Computed values

* SrMg4O5 (space group Pmmn): r2SCAN calculated minimum direct energy gap 2.98 eV
* YTiP₂O₈ (space group C2): r2SCAN+U Psp 14.8 μC cm⁻², switching energy barrier ΔE (upper limit) 2.5 meV atom⁻¹
* CuLaO₃ (space group Ama2): r2SCAN percent change in lattice parameter a per 1% change in volume 0.18, Δb/b (%) per 1% ΔV/V 0.32, percent change in lattice parameter c per 1% change in volume 0.50
* AlY₃C₃ (space group Pmma): HSE06 calculated band gap 0.0 eV
* CuScSeTe (space group R3m): PBEsol mean atomic volume 26 Å^3/atom
* GaZnSc (space group P6₃/mmc): r2SCAN unscreened intraband plasma energy 4.36 eV, lowest principal unscreened plasma frequency 3.84 eV, lowest plasmon energy 14.18 eV, plasmonic FOM (−Re ε/Im ε) at 633 nm 0.02, solar absorptance of an opaque sample 45 %, T_lum (film thickness 10 nm) 33 %
* TiSc₂O₅ (space group Cmc2₁), at 300 K: r2SCAN median mean free path of heat carriers 51 nm, median group velocity vg of the heat carriers 4.2 km s⁻¹, median relaxation time of heat-carrying phonons 8.9 ps
* C₆H₈O₄ (space group P1): HSE06+D3 calculated minimum direct band gap 4.935 eV
* AlSb, -2.4% biaxial strain in the (001) plane: r2SCAN mean atomic volume 29 Å^3/atom [expt.: unstrained AlSb (F-43m): volume = 28.86 Å³/atom (diffraction)]
* WCoMg₂O₆ (space group R3): r2SCAN+U elastic constant C15 0.2 GPa
* In₂CaSb₂ (space group R3̄m): r2SCAN+rVV10 elastic constant C11 83.0 GPa, elastic constant C12 24.3 GPa, elastic constant C13 27.3 GPa, elastic constant C33 70.5 GPa, elastic constant C44 23.0 GPa, elastic constant C14 9.1 GPa
* Pd4Au (space group Immm): r2SCAN shear modulus μ 44 GPa